| Formula | Space group | System | Theory | Result | measured |
|---|---|---|---|---|---|
| CsCr(CO3)2 | R-3 | absolute temperature 300 K | r2SCAN+U | median mean free path of heat-carrying phonons 13 nm; median group velocity of heat-carrying phonons 2.7 km/s; median lifetime of the phonons responsible for heat conduction 5.5 ps | - |
| LiInRh4O8 | F-43m | - | r²SCAN | highest LO frequency of the IR-active modes 630 cm^-1 | - |
| B2OS2 | P6_3/mmc | - | HSE | calculated direct band gap 5.06 eV | - |
| potassium thallium gadolinium iodide K2TlGdI6 | C2 | - | r2SCAN+rVV10 | effective mass of holes at 8° to the c-axis 1.5 mₑ; hole effective mass along [010] 3.1 mₑ; effective hole mass along a direction tilted 8° from the normal to the b–c plane 9.3 mₑ | - |
| Ca-Nb-Pd compound CaNbPd6 | P4/mmm | - | r²SCAN | plasma frequency 3.35 eV; v_F,rms 5.85 ×10⁵ m/s; ρ·λ 27.2 ×10⁻¹⁶ Ω m²; ω_p,min 2.64 eV; ω_p,max 3.65 eV; figure of merit ρλ along the optimal transport axis 22.0 ×10⁻¹⁶ Ω m² | - |
| VPO5 | P4/nmm | P4/n before relaxation | r²SCAN | elastic modulus C33 35.43 GPa; elastic modulus C44 23.84 GPa; total-energy difference E − E_P4/nmm 0.00 meV per atom; Poisson's ratio (Hill) 0.231; speed of sound (longitudinal, polycrystalline) 6.231 km/s; polycrystalline shear wave velocity 3.685 km/s | - |
| Ag-Au compound Ag7Au2 | P-62m | - | r²SCAN | unscreened free-electron (Drude) plasma energy 7.73 eV; lowest bare plasma energy over all polarisations 7.61 eV; Q_LSP (−ε′/ε″) at 633 nm 6.8; opaque-surface solar absorptance α_sol 12 %; luminous transmittance T_lum for a 10 nm thin film 57 %; spectral extent of optical hyperbolicity 0.00 eV | - |
| Tl2H2Se | C2/m | - | r2SCAN+rVV10 | barycentre of the filled part of the Se 4p band referenced to the valence band edge E_v -2.05 eV | - |
| lanthanum cobalt carbide La4Co3C5 | C2/m | - | r²SCAN | occupation n_2p per C atom 3.2; centroid of the occupied C 2p PDOS (E_F = 0) -4.45 eV | - |
| CrAsTe | Pca21 | at 600 K | r²SCAN | cubic anharmonic force as a percentage of the harmonic force at classical thermal displacements 22; percentage contribution of four-phonon processes to the scattering of heat-carrying phonons 7; percentage of κ_lat carried by phonon coherences 2 | - |
| Ta-Mo compound TaMo2 | P6_3/mmc | - | MACE-MPA-0 (machine-learned potential) | average volume per atom 16.7 A^3/atom | - |
| vanadium cobalt arsenide VCoAs | P2_1/m | - | r²SCAN | largest on-site spin moment (sphere-integrated) 1.74 Bohr magnetons | - |
| barium zinc bismuth phosphide Ba2ZnBiP | P2_1/m | - | r2SCAN+rVV10 | mean onsite force constant of the barium atoms 59 N/m; mean onsite force constant of the zinc atoms 87 N/m; mean onsite force constant of the bismuth atoms 66 N/m; mean onsite force constant of the phosphorus atoms 105 N/m | - |
| Ta4WGeB2 | I4/mcm | - | r²SCAN | reflectivity (450 nm) 49 %; reflectivity (550 nm) 50 %; reflectivity (633 nm) 52 %; reflectivity (650 nm) 52 % | - |
| C10H4N2S2 | P2_1/c | +3% equibiaxial strain in (010) | PET-OMat-S+D3(BJ) (machine-learned potential) | average volume per atom 12.5 A^3/atom | unstrained C10H4N2S2 (P21/c): volume = 12.86 Å³/atom (293 K, diffraction) |
| magnesium cadmium mercury telluride Mg2CdHg4Te7 | R3m | - | PET-OMat-S+D3(BJ) (machine-learned potential) | E_form -0.32 eV/atom | - |